Simulation summary

Cs2NaCaF5 (space group Imma) by DFT-r2SCAN -> mass density 3.89 g/cm^3, E_hull (compound itself excluded from the hull) 48 meV per atom, cohesion energy 4.32 eV atom⁻¹
TiMoSiC (space group P6_3mc) by DFT (LDA) -> calculated band gap E_g 0.00 eV
BaICl (space group Pnma) by DFT-PBE -> mass density 4.64 g/cm^3, E_hull (compound itself excluded from the hull) -19 meV per atom, cohesion energy 3.79 eV atom⁻¹ [experiment: BaICl (Pnma): density = 4.6 g/cm³ (Eu-doped)]
Sr3Mn2O8 (space group Imm2) by r2SCAN+U -> enthalpy of formation -2.38 eV atom⁻¹
Ti2Sn3O10 (space group P-42_1m) by DFT-PBE -> lowest zone-center optical phonon frequency (negative if imaginary) -129.9 1/cm
PbMoO4 (space group Cmcm) by DFT-r2SCAN -> average volume per atom 17.0 Å³/atom [experiment: PbMoO4 (I41/a): volume = 14.90 Å³/atom (diffraction)]
PbCdSeTe (space group Pmm2) by DFT-PBE -> ε_s 12.7
Sr2MnNbO6 (space group I4/m) by DFT-r2SCAN -> site magnetic moment (max.) 3.21 Bohr magnetons, saturation magnetisation μ_0M_s 0.00 T, energy of the lowest non-ferromagnetic order relative to the ferromagnetic state -11 meV per magnetic atom
GdAuBi (space group F-43m) by DFT-r2SCAN -> calculated band gap E_g 0.00 eV
calcite-type MgCO3, +0.8% (10-10) biaxial strain by DFT-PBEsol -> lowest zone-center optical phonon frequency (negative if imaginary) 206.8 1/cm, lattice thermal conductivity at 300 K, averaged over x, y and z 14.57 W m⁻¹ K⁻¹, κ_ph(300 K) perpendicular to the c axis 14.67 W m⁻¹ K⁻¹, c-axis lattice thermal conductivity at 300 K 14.38 W m⁻¹ K⁻¹, orientation-averaged phonon thermal conductivity at 300 K for isotopically pure material 14.88 W m⁻¹ K⁻¹ [experiment: MgCO3 (R-3c): thermal conductivity = 7.95 W/(m K) (polycrystal, 99% dense, 308 K, measured on a machined disk); unstrained MgCO3 (magnesite, R-3c): thermal conductivity = 5.83 W/(m K) (polycrystal, 298 K, average over crystal orientations), thermal conductivity = 5.82 W/(m K) (298 K, natural)]
BaMnON (space group Cmcm) by DFT-r2SCAN -> mass density 5.54 g/cm^3, E_hull (compound itself excluded from the hull) 85 meV per atom, cohesion energy 4.81 eV atom⁻¹
Sr3Al2Ge2 (space group Immm) by DFT-r2SCAN -> average volume per atom 28.3 Å³/atom
TbNi2CuSi6 (space group P4/nmm), element: Ni by DFT-r2SCAN -> average screening-induced shift of the nickel 2p3/2 level 0.10 eV
Ba (space group Im-3m), under an applied pressure of 1.5 GPa by revTPSS -> N(E) within ~0.2 eV of E_F 1.272 states/eV per atom, average Fermi velocity 3.873 10⁵ m/s
ScRh5P (space group P4/mmm) by DFT-r2SCAN -> total magnetic moment per atom 0.00 μB per atom
ScAlN2 (space group R-3m), -1.6% biaxial strain in the (0001) plane by SevenNet-l3i5 (machine-learned potential) -> E_strained − E_unstrained 7.768 meV per atom, mean biaxial stress (tension positive) -8.012 GPa